DFT results

1. K2Hg3Se4 (Ibam): r2SCAN+rVV10 net magnetization 0.00 μB/atom
2. PaOF3 (R-3c), ion: F, by: vacancy: the learned potential PET-MAD (on structures that it relaxed and DFT didn't) E_m for F vacancy migration (ML potential) 0.02 eV, F vacancy migration barrier for 3D diffusion (machine-learning potential) 0.02 eV
3. AlB2-type ZrB2 (P6/mmm), biaxial ε_∥ = -1%, (10-10) plane: r²SCAN λ_e-ph 0.124, 300 K electron mean free path 50.05 nm
4. rhombohedral Sb (R-3m): GGA-PBE volume per atom 32.5 Å³/atom; vs experiment: volume = 30.14 Å³/atom (diffraction)
5. CsBiF6 (F-43m): r²SCAN volume per atom 25.2 Å³/atom; vs experiment: CsBiF6 (R-3): volume = 18.78 Å³/atom (diffraction)
6. ThSiF8 (Amm2): r2SCAN+rVV10 bulk modulus 52 GPa
7. AlB2-type TiB2 (P6/mmm): r²SCAN bulk resistivity at room temperature 6.9 μΩ-cm; vs experiment: resistivity = 6.4 μΩ cm (single crystal, 298 K)
8. LaAcO2Te (Cmmm): r²SCAN ΔE_f -3.29 eV atom⁻¹
9. Al3AsS3 (Pmm2): r²SCAN ΔE_f -1.04 eV atom⁻¹
10. RbIF6 (P63mc): GGA-PBE net magnetization 0.00 μB/atom
11. Zr2Co6Cu6P7 (Pm), point defect C_P (site 6 of 7), with 14.3% carbon: r²SCAN electronic density of states near the Fermi level (within about 0.4 eV) 0.443 states/eV per atom, degree of spin polarisation around E_F -7.66 %, cell spin magnetic moment 2.518 Bohr magnetons, largest local magnetic moment (spin contribution) 1.188 Bohr magnetons
12. FeO (I41md): r2SCAN+U largest site-resolved magnetic moment 3.48 Bohr magnetons, magnetization 0.00 T, lowest energy among non-FM spin configurations, referenced to FM -11 meV per magnetic atom; vs experiment: FeO (Fm-3m): ordered moment = 4.03 μB (for Fe, for the composition Fe₀.₉₉O, at 8 K, by neutron diffraction, on a powder)